Computed values

Ti7Ta8PtC16 (P-1), (1-31) surface by DFT (r2SCAN) => work function 3.9 eV
HgCdTe2 (P3m1) by r²SCAN with spin–orbit coupling (remark: The undoped crystal's own electrons and holes change the coefficient by 10 μV/K or more up to 10¹⁹ per cm³ at 300 K, up to 10¹⁹ at 600 K and up to 10²⁰ at 900 K, and the second set's often at heavier doping and lower temperature too. Those values, of which some even have their sign reversed, hang on the gap, and on giving electrons and holes the same relaxation time. r2SCAN usually makes a gap too narrow. HSE06 gives these bands a gap of 0.34 eV) => undoped Seebeck coefficient (300 K) -99 μV/K, undoped Seebeck coefficient (600 K) -87 μV/K, undoped Seebeck coefficient (900 K) -81 μV/K
Ba<sub>2</sub>Ga<sub>2</sub>Al<sub>2</sub>Se<sub>7</sub>S (Cm) by DFT-PBEsol => shear modulus (Hill average) 16.88 GPa, Young's modulus (Hill average) 42.85 GPa, highest zone-centre vibration of the computed cell 425.4 cm⁻¹, energy of mixing from BaGaAlS4 and BaGaAlSe4 in the P4/nbm structure 2.189 meV/atom, Poisson's ratio (Hill average) 0.269, longitudinal speed of sound in a polycrystal 3.438 km/s
CsRuIO<sub>6</sub> (P312) by DFT (r2SCAN) => formation energy -0.9 eV/atom
NaHg<sub>2</sub>F<sub>5</sub> (Cmcm) by DFT (r2SCAN) => electron effective mass 0.52 m_e
CuScHfSe<sub>4</sub> (Imma), point defect Cu<sub>Sc</sub>, growth conditions giving the lowest defect formation energy by r²SCAN with HSE06 band edges (remark: further charges may be stable) => formation energy with Fermi level at valence band top (charge -1) 1.31 eV, formation energy with Fermi level at valence band top (charge -2) 1.85 eV
KCaScBr<sub>6</sub> (P-31c) by r²SCAN+rVV10 => energy above hull 17 meV/atom, cohesive energy 3.88 eV/atom, density 3.30 g/cm³
cubic double perovskite Ba<sub>2</sub>YBiO<sub>6</sub> by r²SCAN+rVV10 => volume 16 Å³/atom [measured: volume = 15.73 Å³/atom (diffraction)]
C<sub>40</sub>H<sub>28</sub>O<sub>2</sub>P<sub>2</sub> (P-1) by r²SCAN+rVV10 => energy above hull 158 meV/atom, cohesive energy 5.42 eV/atom, density 1.39 g/cm³
defect chalcopyrite CdIn<sub>2</sub>Te<sub>4</sub> by HSE06+D3 => volume 34 Å³/atom [measured: volume = 34.10 Å³/atom (diffraction)]
Fe<sub>2</sub>Pt<sub>2</sub>Cu (C2/m) by DFT (r2SCAN) => calculated band gap with spin-orbit coupling 0.00 eV
Zr2FeZn3 (R-3m) by DFT (r2SCAN) => unscreened plasma energy of free electrons 3.57 eV, least unscreened plasma energy over polarisations 3.34 eV, lowest plasmon 15.04 eV, plasmonic quality −ε1/ε2 at 633 nm 0.24, sunlight absorbed by an opaque piece 42 %, daylight through a 10 nm film 27 %
InGa<sub>3</sub>AsPSb<sub>2</sub> (I2<sub>1</sub>2<sub>1</sub>2<sub>1</sub>) by DFT (r2SCAN) => formation energy -0.3 eV/atom
BaPbCu<sub>2</sub>F<sub>8</sub> (I422) by DFT (r2SCAN) => formation energy -2.6 eV/atom
PbSi<sub>2</sub>CGe<sub>2</sub> (Imm2) by optB88-vdW => lowest optical phonon at the zone centre (negative if imaginary) 41.72 cm⁻¹
Zr2Pd2In (P4/mbm) by DFT (r2SCAN) => colour CIELAB (L*) 78, colour CIELAB (a*) -2, colour CIELAB (b*) 1, colour CIELAB (C*) 2
Ga<sub>8</sub>Se (I4/mmm) by DFT-PBEsol => volume 18 Å³/atom
SrCa<sub>2</sub>O<sub>3</sub> (P-3m1), calculated at 300 K by DFT (r2SCAN) => frequency below which heat is carried in 100 nm grains (50%) 131 cm-1, frequency below which heat is carried in 100 nm grains (90%) 293 cm-1
FrMg<sub>4</sub>Bi<sub>2</sub>Sb (P4/mmm) by r²SCAN+rVV10 => distance to the next valence band 0.00 eV
Li<sub>7</sub>AsN<sub>4</sub> (P4<sub>2</sub>/nmc) by r²SCAN shifted to the HSE06 gap => onset of direct absorption at 1 per μm 4.79 eV, calculated onset above band gap 0.70 eV, onset of direct absorption at 10 per μm 5.12 eV, direct absorption at 589 nm 0.00 per μm, efficiency of an ideal solar cell 0.5 μm thick by direct absorption 0.0 %
YAg<sub>4</sub>Au (F-43m) by DFT (r2SCAN) => shear modulus 28.2 GPa, Young's modulus 77.4 GPa, Poisson ratio 0.37, density 10.3 g/cm³, hydrostatic bulk modulus 102 GPa, universal anisotropy index 0.00
Zn<sub>4</sub>S<sub>2</sub>SeTe (I-42m) by hybrid DFT (HSE06) => calculated band gap 2.4 eV
Al<sub>2</sub>BiAs (I-42d) by r²SCAN+rVV10 => magnetic moment 0.0 μB/atom
LaZrSe<sub>3</sub> (Cmcm) by r²SCAN+rVV10 => nearest neighbours (Zr–Se) 2.64 Å, nearest neighbours (La–Se) 3.03 Å